formula & space group & case & observed & theory & remark & result \\
\hline
CaCuSF & P4/nmm & sulfur-on-fluorine antisite ($\mathrm{S_{F}}$) & - & r2SCAN with HSE06 band edges & further charges may be stable & transition level ε(0/-) measured from the VBM 0.14 eV; transition level ε(0/-) measured down from the CBM 2.75 eV \\
potassium lanthanum mercury selenide (KLaHgSe$_3$) & Cmcm & - & - & r2SCAN+rVV10 & - & magnitude of the La quadrupole coupling constant 27.1 MHz; highest pure quadrupole resonance frequency of lanthanum 5.68 MHz \\
barium mercury sulfide (Ba$_2$HgS$_3$) & Pnma & - & - & r2SCAN+rVV10 & - & 44 component of the elastic stiffness tensor in Voigt notation 23.5 GPa; 55 component of the elastic stiffness tensor in Voigt notation 27.2 GPa; 66 component of the elastic stiffness tensor in Voigt notation 31.1 GPa \\
cesium potassium copper chloride (Cs$_2$KCu$_2$Cl$_6$) & C2/m & - & - & r2SCAN+U+rVV10 & - & magnitude of the K quadrupole coupling constant 2.48 MHz; highest pure quadrupole resonance frequency of potassium 1.26 MHz; principal component of the electric field gradient at the copper site -3.39 ×10²¹ V/m²; asymmetry parameter of the electric field gradient at Cu 0.41; magnitude of the Cu quadrupole coupling constant 18.0 MHz; highest pure quadrupole resonance frequency of copper 9.26 MHz \\
C$_8$H$_{22}$N$_2$O$_{20}$ & P$\bar{1}$ & at 1.5 GPa & C8H22N2O20 (P-1) at ambient pressure: volume = 9.01 Å³/atom (298 K, diffraction) & CHGNet 0.3.0+D3(BJ) (machine-learned potential) & - & V/N 7.9 Å³/atom \\
C$_6$H$_8$MnN$_2$O$_4$S & Cmcm & - & - & r2SCAN+rVV10 & - & energy above hull (E$_{hull}$) 147 meV/atom; cohesive energy 4.78 eV atom⁻¹; mass per unit volume 2.17 g cm⁻³ \\
La$_5$Cu$_2$Au$_5$ intermetallic & C2/m & - & - & r²SCAN & - & unscreened Drude plasma energy 3.02 eV; smallest eigenvalue of the unscreened plasma frequency tensor 2.42 eV; lowest plasmon energy 11.68 eV; localized surface plasmon resonance quality factor −ε$_1$/ε$_2$ at 633 nm 0.78; solar absorptance α$_s$ (opaque) 36 %; VLT (10 nm film) 40 % \\
orthorhombic SiP$_2$ & Pnma & 600 K & - & r2SCAN+rVV10 & - & single-grain lattice thermal conductivity κ$_l$ (a axis, 100 nm grain) 4.1 W/mK; b-axis lattice thermal conductivity of a single 100 nm grain 24 W/mK; c-axis lattice thermal conductivity of a single 100 nm grain 0.81 W/mK \\
Cu3ScSe3 & R-3 & - & - & r²SCAN & - & first-neighbor distance r(Cu–Se) 2.40 Å; first-neighbor distance r(Sc–Se) 2.73 Å \\
Mn$_3$Fe(PO$_4$)$_4$ & Pm & - & - & HSE06 & - & theoretical smallest direct band-gap energy E$_g$,dir 2.78 eV \\
cesium technetium phosphide (Cs$_6$TcP$_4$) & P6$_3$mc & - & - & HSE06 & - & theoretical energy gap 0.00 eV \\
CuAuBi intermetallic & P$\bar{3}$m1 & - & - & r2SCAN+rVV10 & - & ρλ figure of merit along the worst transport axis 15.8 ×10⁻¹⁶ Ω m² \\